{"formula": "Ga6S2SeTe3", "sg": "No. 8", "xc": "rVV10", "remark": "without LO-TO splitting", "highest zone-center phonon [cm-1]": 296}
{"formula": "YScSe3", "sg": "C2/m", "xc": "r2SCAN+rVV10", "electrons per atom (filled shells, Y 4d)": 1.8, "electrons per atom (filled shells, Sc 3d)": 1.6, "electrons per atom (filled shells, Se 4p)": 4.7, "band centre from the valence band top (filled shells, Se 4p) [eV]": -2.26}
{"formula": "GeSe3V", "sg": "No. 11", "xc": "r2SCAN + spin-orbit coupling", "orbital moments (spins along b, V) [μB]": -0.029}
{"formula": "CuSi3Sr2", "sg": "No. 69", "xc": "DFT (r2SCAN)", "states at the Fermi level [per eV per atom]": 0.13}
{"formula": "Cs3F8W", "sg": "No. 121", "xc": "r2SCAN+U", "sizes of spin moments (with spin-orbit coupling, W) [μB]": 0.51, "net spin moment (with spin-orbit coupling) [μB per formula unit]": 0.99}
{"formula": "TlBSe3", "sg": "Cc", "xc": "DFT (r2SCAN)", "remark": "signs depend on the cell's orientation", "ions' part of the Pockels coefficient (r62) [pm/V]": 6.51, "ions' part of the Pockels coefficient (r51) [pm/V]": 3.69, "ions' part of the Pockels coefficient (r13) [pm/V]": 1.77, "ions' part of the Pockels coefficient (r33) [pm/V]": -0.19, "ions' part of the Pockels coefficient (r31) [pm/V]": -2.92, "ions' part of the Pockels coefficient (r11) [pm/V]": -1.47}
{"formula": "Ag8S6Si", "sg": "No. 33", "xc": "r2SCAN+D3", "lattice constant a [Å]": 14.971, "lattice constant b [Å]": 7.371, "lattice constant c [Å]": 10.470, "measured": "a = 15.058, b = 7.436, c = 10.541 Å (298 K, powder XRD, on the paper's own axes)"}
{"formula": "C8H7O9Tb", "sg": "No. 2", "xc": "r2SCAN+rVV10", "remark": "4f levels left out", "theoretical least direct gap [eV]": 4.84}
{"formula": "YScCTe", "sg": "P63mc", "xc": "DFT (r2SCAN)", "permittivity at 633 nm (ε1)": 11, "permittivity at 633 nm (ε2)": 10}
{"formula": "C16H14Cl2N2O2", "sg": "No. 2", "xc": "r2SCAN+rVV10", "energy above hull [meV/atom]": 289, "cohesive energy [eV/atom]": 4.97, "density [g/cm³]": 1.62}
{"formula": "Ge3Ti2Zn", "sg": "No. 38", "case": "biaxially strained by +2% in the (100) plane, cell otherwise fixed", "xc": "PET-OMAD-S (machine-learned potential)", "lowest optical phonon at the zone centre (negative if imaginary) [cm⁻¹]": 76.96}
{"formula": "Al7C7NaY2", "sg": "No. 164", "xc": "DFT (r2SCAN)", "density [g/cm³]": 3.61, "energy above competing phases [meV/atom]": 32, "cohesive energy [eV/atom]": 5.51}